Computed values

1. LaCo2AlC (space group Cmcm): r2SCAN formation energy from the elements -0.21 eV per atom
2. chalcopyrite-type ZnGeP2, P_Zn defect: HSE06 ε(0/1-) − Ev 1.34 eV, Ec − ε(0/1-) 0.55 eV
3. Hf4NiPd (space group P4/mcc): r2SCAN product of resistivity and electron mean free path along the least favourable axis 45.7 ×10⁻¹⁶ Ω m²
4. SnI3 (space group C2/m): rVV10 average volume per atom 46.5 Å³ per atom
5. WCr2Ga (space group P4/mmm): r2SCAN density of states at the Fermi level with spin-orbit coupling 0.18 per eV per atom
6. Rh4ZnSi2 (space group P4/mmm): r2SCAN average Bader charge of Rh -0.58 e, average Bader charge of Zn 0.58 e, average Bader charge of Si 0.88 e
7. Zr3GeC2(10-10) (space group P63/mmc): r2SCAN γ_surf 1.85 J/m²
8. amorphous In2O3, interstitial Cl: HSE06 (remark: this method failed its lab check; a learned potential made the glass) CTL standard deviation across sites, (+1/0), relative to E_VBM 0.51 eV, CTL standard deviation across sites, (0/-1), relative to E_VBM 0.28 eV, CTL standard deviation across sites, (+1/-1), relative to E_VBM 0.37 eV
9. wurtzite InP (space group P63mc): r2SCAN with spin–orbit coupling Seebeck coefficient α at 600 K without doping -752 μV/K, Seebeck coefficient α at 900 K without doping -484 μV/K
10. CaLaMnSnO6 (space group P1): r2SCAN+U effective mass of holes at an angle of 8° to [110] 0.60 mₑ, effective mass of holes at 14° to the ab-plane normal 2.3 mₑ, effective mass of holes at an angle of 15° to [1−10] 2.5 mₑ
11. EuCd2Sb2 (space group P-3m1): HSE06 theoretical minimum direct band gap 0.44 eV [measured: band gap = 0.52 eV (4 K, infrared transmission edge)]
12. HgRuBr6 (space group C2/m): r2SCAN+rVV10 zz component of the Ru electric-field-gradient tensor in its principal axis system 11.7 ×10²¹ V/m², Ru quadrupolar asymmetry parameter ηQ 0.04, absolute value of the nuclear quadrupole coupling constant of ruthenium 130 MHz, highest-frequency Ru NQR line 39.1 MHz
13. Ag2AlBS4 (space group I-4): PET-OMat-S (machine-learned potential) shear modulus (VRH average) 21.08 GPa, VRH Young's modulus 57.86 GPa, elastic stiffness coefficient c11 103.8 GPa, elastic stiffness coefficient c12 63.34 GPa, elastic stiffness coefficient c13 64.06 GPa, elastic stiffness coefficient c33 90.19 GPa
14. CaZn2As2 (space group P-3m1), electrons: r2SCAN with spin–orbit coupling (remark: The undoped crystal's own electrons and holes change the coefficient by 10 μV/K or more up to 10¹⁸ per cm³ at 900 K, and the second set's often at heavier doping and lower temperature too. Those values hang on the gap, and on giving electrons and holes the same relaxation time. r2SCAN usually makes a gap too narrow. HSE06 gives these bands a gap of 1.18 eV) thermoelectric power at 900 K and a carrier density of 1e+18 cm⁻³ -532 μV/K, thermoelectric power at 900 K and a carrier density of 1e+19 cm⁻³ -421 μV/K, thermoelectric power at 900 K and a carrier density of 1e+20 cm⁻³ -240 μV/K, thermoelectric power at 900 K and a carrier density of 1e+21 cm⁻³ -96 μV/K
15. SrY2Rh9 (space group R-3m): r2SCAN Fermi-level DOS projected onto Sr 4d orbitals (per eV per Sr atom) 0.27, Fermi-level DOS projected onto Y 4d orbitals (per eV per Y atom) 0.22, Fermi-level DOS projected onto Rh 4d orbitals (per eV per Rh atom) 1.11
16. Sr3ZrAl2O9 (space group P-3m1): MACE-MPA-0 (machine-learned potential) formation energy from the elements -2.97 eV per atom